DFT results

compound & space group & functional & remark & result & lab value \\
\hline
kagome Fe₃Sn₂ & - & r²SCAN & - & largest local moment 2.64 Bohr magnetons; spontaneous magnetization 1.04 T; spin polarization ratio at the Fermi energy (absolute value) 23 %; energy change from FM to the most stable non-FM ordering 10 meV per magnetic atom & ordered moment 2.02 μB (rhombohedral, for Fe, 4.2 K), net moment 1.18 μB/atom (roughly, at 5 K) \\
Na2CoTcO4 & P2/m & r²SCAN+U & - & largest local moment 2.59 Bohr magnetons; spontaneous magnetization 0.00 T; energy change from FM to the most stable non-FM ordering -26 meV per magnetic atom & - \\
MnSbO4 & I41md & DFT-LDA & - & largest local moment 1.78 Bohr magnetons; spontaneous magnetization 0.00 T; spin polarization ratio at the Fermi energy (absolute value) 0.0 %; energy change from FM to the most stable non-FM ordering -81 meV per magnetic atom & - \\
orthorhombic VSbO₄ & Cmmm & r²SCAN+U & - & largest local moment 1.52 Bohr magnetons; spontaneous magnetization 0.00 T; energy change from FM to the most stable non-FM ordering -27 meV per magnetic atom & - \\
ScMn4Ga8 & I4/mmm & r²SCAN & the magnetic order is undecided & largest local moment 2.74 Bohr magnetons; spontaneous magnetization 0.60 T; spin polarization ratio at the Fermi energy (absolute value) 37 %; energy change from FM to the most stable non-FM ordering 3 meV per magnetic atom & - \\
CrVO4-type TiPO4 & Cmcm & r²SCAN+U & - & largest local moment 0.70 Bohr magnetons; spontaneous magnetization 0.00 T; energy change from FM to the most stable non-FM ordering -20 meV per magnetic atom & - \\
CoMn4Cr3F20 & P-1 & r²SCAN+U & - & largest local moment 4.17 Bohr magnetons; spontaneous magnetization 0.81 T; energy change from FM to the most stable non-FM ordering -16 meV per magnetic atom & - \\
RbVCl3 & P63/mmc & r²SCAN & - & largest local moment 2.38 Bohr magnetons; spontaneous magnetization 0.00 T; energy change from FM to the most stable non-FM ordering -154 meV per magnetic atom & ordered moment 2.3 μB (for V, extrapolated to 0 K) \\